MgScInCl6 in P-31c by r2SCAN+rVV10 → zz component of the Mg electric-field-gradient tensor in its principal axis system -0.03 ×10²¹ V/m², asymmetry parameter η of the Mg EFG tensor 0.00, absolute value of eQV_zz/h at the magnesium nucleus 0.145 MHz, maximum magnesium nuclear quadrupole resonance (NQR) frequency 0.043 MHz, zz component of the Sc electric-field-gradient tensor in its principal axis system 0.00 ×10²¹ V/m², zz component of the In electric-field-gradient tensor in its principal axis system -1.71 ×10²¹ V/m²
BaGd2Se4 in Pnma by r2SCAN+rVV10 → zz component of the Ba electric-field-gradient tensor in its principal axis system 1.97 ×10²¹ V/m², asymmetry parameter η of the Ba EFG tensor 0.83, absolute value of eQV_zz/h at the barium nucleus 11.2 MHz, maximum barium nuclear quadrupole resonance (NQR) frequency 6.23 MHz
BaCuGe in Pnma by r²SCAN → zz component of the Ba electric-field-gradient tensor in its principal axis system -7.06 ×10²¹ V/m², asymmetry parameter η of the Ba EFG tensor 0.60, absolute value of eQV_zz/h at the barium nucleus 40.3 MHz, maximum barium nuclear quadrupole resonance (NQR) frequency 21.3 MHz, zz component of the Cu electric-field-gradient tensor in its principal axis system 2.69 ×10²¹ V/m², asymmetry parameter η of the Cu EFG tensor 1
FeNi7 in Fm-3m by r²SCAN → zz component of the Fe electric-field-gradient tensor in its principal axis system 0.00 ×10²¹ V/m²
Ca2Mn2Ge2N in C2/m by r²SCAN → zz component of the N electric-field-gradient tensor in its principal axis system -1.30 ×10²¹ V/m², asymmetry parameter η of the N EFG tensor 0.67, absolute value of eQV_zz/h at the nitrogen nucleus 0.643 MHz, maximum nitrogen nuclear quadrupole resonance (NQR) frequency 0.591 MHz
Y2PtZn in P21/m by r²SCAN → zz component of the Zn electric-field-gradient tensor in its principal axis system 6.44 ×10²¹ V/m², asymmetry parameter η of the Zn EFG tensor 0.03, absolute value of eQV_zz/h at the zinc nucleus 19.0 MHz, maximum zinc nuclear quadrupole resonance (NQR) frequency 5.70 MHz
Y2ScRhGa3Si2 in Amm2 by r²SCAN → zz component of the Y electric-field-gradient tensor in its principal axis system 2.68 ×10²¹ V/m², asymmetry parameter η of the Y EFG tensor 0.41, zz component of the Sc electric-field-gradient tensor in its principal axis system 1.23 ×10²¹ V/m², asymmetry parameter η of the Sc EFG tensor 0.29, absolute value of eQV_zz/h at the scandium nucleus 6.56 MHz, maximum scandium nuclear quadrupole resonance (NQR) frequency 1.39 MHz
Ca3Ni3Zn in Cmcm by r²SCAN → zz component of the Zn electric-field-gradient tensor in its principal axis system 6.66 ×10²¹ V/m², asymmetry parameter η of the Zn EFG tensor 0.99, absolute value of eQV_zz/h at the zinc nucleus 19.7 MHz, maximum zinc nuclear quadrupole resonance (NQR) frequency 5.21 MHz
Sc4Pd7Si2 in Pbam by r²SCAN → zz component of the Si electric-field-gradient tensor in its principal axis system -1.29 ×10²¹ V/m², asymmetry parameter η of the Si EFG tensor 0.79
NbFeP2 in Pnma by r²SCAN → zz component of the Nb electric-field-gradient tensor in its principal axis system 2.61 ×10²¹ V/m², asymmetry parameter η of the Nb EFG tensor 0.32, absolute value of eQV_zz/h at the niobium nucleus 20.2 MHz, maximum niobium nuclear quadrupole resonance (NQR) frequency 3.34 MHz, zz component of the Fe electric-field-gradient tensor in its principal axis system -5.46 ×10²¹ V/m², asymmetry parameter η of the Fe EFG tensor 0.11
W3Rh2Ir3 in Immm by r²SCAN → zz component of the Rh electric-field-gradient tensor in its principal axis system 1.11 ×10²¹ V/m², asymmetry parameter η of the Rh EFG tensor 0.70
LiH2PO4 in Pna21 by r²SCAN → zz component of the Li electric-field-gradient tensor in its principal axis system 0.087 ×10²¹ V/m², asymmetry parameter η of the Li EFG tensor 0.37, absolute value of eQV_zz/h at the lithium nucleus 0.084 MHz, maximum lithium nuclear quadrupole resonance (NQR) frequency 0.043 MHz, zz component of the P electric-field-gradient tensor in its principal axis system -4.79 ×10²¹ V/m², asymmetry parameter η of the P EFG tensor 0.74; vs lab value: field gradient asymmetry 0.37 (for Li, by nuclear magnetic resonance, on a single crystal), quadrupole coupling 0.071 MHz (for Li, for ⁷Li, by nuclear magnetic resonance, on a single crystal)